{"formula": "orthorhombic ZnSb", "sg": "Pbca", "measured": "shear modulus 32.2 GPa (at 300 K, from ultrasonic elastic constants), Young's modulus 80.6 GPa (single crystal, 300 K, Hill average of ultrasonic elastic constants), Poisson's ratio 0.253 (single crystal, 300 K, Hill average of ultrasonic elastic constants)", "xc": "r2SCAN0", "aggregate shear modulus [GPa]": 38.5, "E (polycrystalline average) [GPa]": 94.7, "polycrystalline Poisson's ratio ν": 0.231, "single-crystal elastic constant C11 [GPa]": 109, "single-crystal elastic constant C12 [GPa]": 34.3, "single-crystal elastic constant C13 [GPa]": 33.4}
{"formula": "cubic cerium hexaboride", "sg": "Pm3̄m", "measured": "C11 472 GPa (experiment of Nakamura et al. 1994), C12 16 GPa (experiment of Lüthi et al. 1984)", "xc": "revPBE", "aggregate shear modulus [GPa]": 115, "E (polycrystalline average) [GPa]": 280, "polycrystalline Poisson's ratio ν": 0.214, "single-crystal elastic constant C11 [GPa]": 466, "single-crystal elastic constant C12 [GPa]": 11.8, "single-crystal elastic constant C13 [GPa]": 11.8}
{"formula": "LiN3", "sg": "C2/m", "xc": "SCAN", "aggregate shear modulus [GPa]": 18.4, "E (polycrystalline average) [GPa]": 47.9, "polycrystalline Poisson's ratio ν": 0.306, "single-crystal elastic constant C11 [GPa]": 74.1, "single-crystal elastic constant C12 [GPa]": 20.8, "single-crystal elastic constant C13 [GPa]": 18.6}
{"formula": "β-dimolybdenum nitride", "measured": "Mo2N (fcc, Fm-3m): Young's modulus 401 GPa (film, nanoindentation)", "xc": "vdW-DF-cx", "aggregate shear modulus [GPa]": 103, "E (polycrystalline average) [GPa]": 280, "polycrystalline Poisson's ratio ν": 0.354, "single-crystal elastic constant C11 [GPa]": 592, "single-crystal elastic constant C12 [GPa]": 154, "single-crystal elastic constant C13 [GPa]": 247}
{"formula": "chalcopyrite cadmium germanium arsenide", "measured": "shear modulus 29.5 GPa, Young's modulus 76 GPa, Poisson's ratio 0.315, C11 94.5 GPa (chalcopyrite, single crystal, 290 K, ultrasonic wave velocity), C12 59.6 GPa (tetragonal, single crystal, 298 K), C13 59.6 GPa (single crystal)", "xc": "SCAN", "aggregate shear modulus [GPa]": 31.2, "E (polycrystalline average) [GPa]": 80.2, "polycrystalline Poisson's ratio ν": 0.284, "single-crystal elastic constant C11 [GPa]": 93.0, "single-crystal elastic constant C12 [GPa]": 46.6, "single-crystal elastic constant C13 [GPa]": 49.1}
{"formula": "rock-salt yttrium monosulfide", "measured": "shear modulus 48.88 GPa (NaCl type, polycrystal), Young's modulus 125.5 GPa (single crystal, isotropic average of ultrasonic single-crystal elastic constants), Poisson's ratio 0.284 (NaCl type, polycrystal), C11 250 GPa, C12 20 GPa", "xc": "SCAN", "aggregate shear modulus [GPa]": 47.3, "E (polycrystalline average) [GPa]": 123, "polycrystalline Poisson's ratio ν": 0.297, "single-crystal elastic constant C11 [GPa]": 244, "single-crystal elastic constant C12 [GPa]": 29.3, "single-crystal elastic constant C13 [GPa]": 29.3}
{"formula": "euclase (BeAlSiO₄(OH))", "xc": "B3LYP", "aggregate shear modulus [GPa]": 98.5, "E (polycrystalline average) [GPa]": 244, "polycrystalline Poisson's ratio ν": 0.236, "single-crystal elastic constant C11 [GPa]": 283, "single-crystal elastic constant C12 [GPa]": 81.9, "single-crystal elastic constant C13 [GPa]": 101}
{"formula": "cubic zinc sulfide", "measured": "shear modulus 31.2 GPa (β), Young's modulus 87.6 GPa, Poisson's ratio 0.32 (polycrystal, 293 K, multispectral grade), C11 104.6 GPa (zincblende, 300 K), C12 62.7 GPa (zinc blende)", "xc": "BEEF-vdW", "aggregate shear modulus [GPa]": 32.8, "E (polycrystalline average) [GPa]": 84.5, "polycrystalline Poisson's ratio ν": 0.288, "single-crystal elastic constant C11 [GPa]": 93.1, "single-crystal elastic constant C12 [GPa]": 53.0, "single-crystal elastic constant C13 [GPa]": 53.0}
{"formula": "Yb2Ti2O7", "sg": "Fd-3m", "xc": "LAK", "aggregate shear modulus [GPa]": 108, "E (polycrystalline average) [GPa]": 274, "polycrystalline Poisson's ratio ν": 0.273, "single-crystal elastic constant C11 [GPa]": 362, "single-crystal elastic constant C12 [GPa]": 120, "single-crystal elastic constant C13 [GPa]": 120}
{"formula": "paraelectric antimony sulfoiodide", "sg": "Pnma", "xc": "AM05", "aggregate shear modulus [GPa]": 5.31, "E (polycrystalline average) [GPa]": 12.2, "polycrystalline Poisson's ratio ν": 0.152, "single-crystal elastic constant C11 [GPa]": 9.7, "single-crystal elastic constant C12 [GPa]": 0.9, "single-crystal elastic constant C13 [GPa]": 1.0}
{"formula": "Ba2YCu3O7", "sg": "Pmmm", "measured": "shear modulus 63.09 GPa (powder, 0 K, ultrasonic pulse-echo), Young's modulus 189 GPa (orthorhombic, 300 K, TSMG-textured, AFM force spectroscopy), Poisson's ratio 0.21 (ceramic, oxygen content 7-x)", "xc": "r2SCAN+D4", "aggregate shear modulus [GPa]": 67.0, "E (polycrystalline average) [GPa]": 172, "polycrystalline Poisson's ratio ν": 0.280, "single-crystal elastic constant C11 [GPa]": 244, "single-crystal elastic constant C12 [GPa]": 129, "single-crystal elastic constant C13 [GPa]": 70.0}
{"formula": "rhombohedral potassium magnesium carbonate", "sg": "R3̄m", "xc": "rev-vdW-DF2", "aggregate shear modulus [GPa]": 26.5, "E (polycrystalline average) [GPa]": 69.6, "polycrystalline Poisson's ratio ν": 0.312, "single-crystal elastic constant C11 [GPa]": 172, "single-crystal elastic constant C12 [GPa]": 53.9, "single-crystal elastic constant C13 [GPa]": 29.8}